First-principles data

When TiV3Te8 [R-3m] is calculated with r²SCAN+rVV10, the d ln μ/d ln V of the magnetic moment μ is 0.46 and the hydrostatic bulk modulus is 26.0 GPa. When HfNiP [Pnma, orthorhombic] is calculated with r2SCAN, the crystal density is 10.86 g/cm^3, the E_hull (compound itself excluded from the hull) is 47 meV atom⁻¹, the E_coh is 5.94 eV/atom and the density of states at the Fermi energy is 0.44 per eV per atom. When Ca2NdBiO6 [R3, rhombohedral] is calculated with r2SCAN, the average volume per atom is 15 Å³ per atom. We ran r²SCAN+U on CrSnO(BO3) [Pnma] (at 300 K) and found that its phonon thermal conductivity in the a direction inside one 100 nm grain is 3.8 W/(m K), its intragrain lattice thermal conductivity along b for a grain size of 100 nm is 6.0 W/(m K) and its intragrain lattice thermal conductivity along c for a grain size of 100 nm is 4.1 W/(m K). When the H interstitial in magnesium chromate [Cmcm, orthorhombic] (assuming phase equilibrium with the bulk decomposition products) is calculated with r²SCAN with HSE06 band edges, the ΔE_f(q = +1) with the Fermi energy at the VBM is -1.50 eV and the ΔE_f(q = 0) with the Fermi energy at the VBM is 0.90 eV. We ran r2SCAN on Mn6FeGaO2 [Fm-3m, cubic] and found that its formation energy from the elements is -0.6 eV/atom. We ran r²SCAN with spin–orbit coupling on electrons in C40 chromium disilicide (remark: The undoped crystal's own electrons and holes change the coefficient by 10 μV/K or more up to 10¹⁹ per cm³ at 600 K and up to 10²⁰ at 900 K, and the second set's often at heavier doping and lower temperature too. Those values, of which some even have their sign reversed, hang on the gap, and on giving electrons and holes the same relaxation time. HSE06 gives these bands a gap of 1.37 eV) and found that its Seebeck coefficient α for a doping density of 1e+18/cm³ at 600 K is -178 μV K⁻¹, its Seebeck coefficient α for a doping density of 1e+19/cm³ at 600 K is -477 μV K⁻¹, its Seebeck coefficient α for a doping density of 1e+20/cm³ at 600 K is -309 μV K⁻¹ and its Seebeck coefficient α for a doping density of 1e+21/cm³ at 600 K is -148 μV K⁻¹. We ran r2SCAN on rock salt praseodymium nitride and found that its bulk modulus is 142 GPa. When CeCl3·7H2O [P-1, triclinic] is calculated with r²SCAN+rVV10, the electron DOS effective mass is 23 m0, the N_c at room temperature is 2.7e+21 per cm³, the CB1–CB2 separation within the CBM spin channel is 0.02 eV, the energy separation to the opposite-spin conduction band minimum is 0.87 eV, the density of states effective mass of holes is 27 m0 and the effective density of states for holes at room temperature is 3.4e+21 per cm³. We ran r2SCAN on La3NiAu3 [Imm2] and found that its C_abs/V of a small sphere in water (400–700 nm) is 24 μm²/μm³ and its C_abs/V of a small sphere in water (700–1350 nm) is 5.7 μm²/μm³. We ran PBE0-1/3 on Al7P2As3Sb2 [R3m, rhombohedral] and found that its computed E_g (direct) is 2.449 eV. When calcium tungstate [I41/amd, tetragonal] is calculated with r2SCAN (remark: without LO-TO splitting), the ω_max(Γ) is 979 cm⁻¹. In experiments on CaWO4 (I41/a), the highest zone-centre phonon is 911 cm⁻¹ (room-temperature Raman scattering).